{"formula": "BaZrSe2 (barium zirconium selenide)", "sg": "#194", "xc": "revTPSS", "density of states within about 0.2 eV of the Fermi level [states/eV per atom]": 0.747}
{"formula": "ZnSe (zinc selenide)", "sg": "#160", "xc": "M05", "calculated smallest direct gap [eV]": 3.342, "experiment": "ZnSe (F-43m): band gap = 2.7 eV (bulk)"}
{"formula": "In5Ga2Sn4 intermetallic", "sg": "#10", "xc": "r²SCAN", "states at Fermi level with spin-orbit coupling [per eV per atom]": 0.44}
{"formula": "LaAu3Ge (lanthanum gold germanide)", "sg": "#8", "xc": "r²SCAN", "plasma frequency [eV]": 4.43, "rms Fermi velocity [×10⁵ m/s]": 6.27, "resistivity times mean free path [×10⁻¹⁶ Ω m²]": 17.2, "lowest plasma frequency [eV]": 4.26, "highest plasma frequency [eV]": 4.69, "resistivity times mean free path along best axis [×10⁻¹⁶ Ω m²]": 16.4}
{"formula": "α-Np", "xc": "r²SCAN", "bulk modulus [GPa]": 159, "experiment": "bulk modulus = 118 GPa (α, 298 K, high-pressure X-ray diffraction)"}
{"formula": "Ba2LaUO6 (barium lanthanum uranium oxide)", "sg": "#87", "xc": "r²SCAN+U", "nearest neighbours (U–O) [Å]": 2.16, "nearest neighbours (La–O) [Å]": 2.37, "nearest neighbours (Ba–O) [Å]": 2.79}
{"formula": "CrP3O9", "sg": "#9", "xc": "r²SCAN+U", "magnetisation [T]": 0.22}
{"formula": "Ca3NpO6 (calcium neptunium oxide)", "sg": "#148", "xc": "r²SCAN+U", "net moment [μB per atom]": 0.00}
{"formula": "BiNiPd2Te3 (bismuth nickel palladium telluride)", "sg": "#156", "xc": "GGA-PBEsol", "net moment [μB per atom]": 0.00}
{"formula": "SrCaZr2N4", "sg": "P4mm", "case": "on the lattice of SrCaTi2N4", "xc": "GGA-PBEsol", "lowest optical phonon at the zone centre (negative if imaginary) [cm⁻¹]": -64.96}
{"formula": "BaV2O5(SeO3)", "sg": "#62", "case": "single point on the r2SCAN geometry", "xc": "r²SCANh", "calculated band gap [eV]": 2.93, "experiment": "band gap = 2.13 eV (powder, UV-vis diffuse reflectance)"}
{"formula": "Ta3V3Ir2 intermetallic", "sg": "#25", "xc": "r²SCAN", "absorption of a small sphere in water (400 to 700 nm) [μm²/μm³]": 10, "absorption of a small sphere in water (700 to 1350 nm) [μm²/μm³]": 3.0}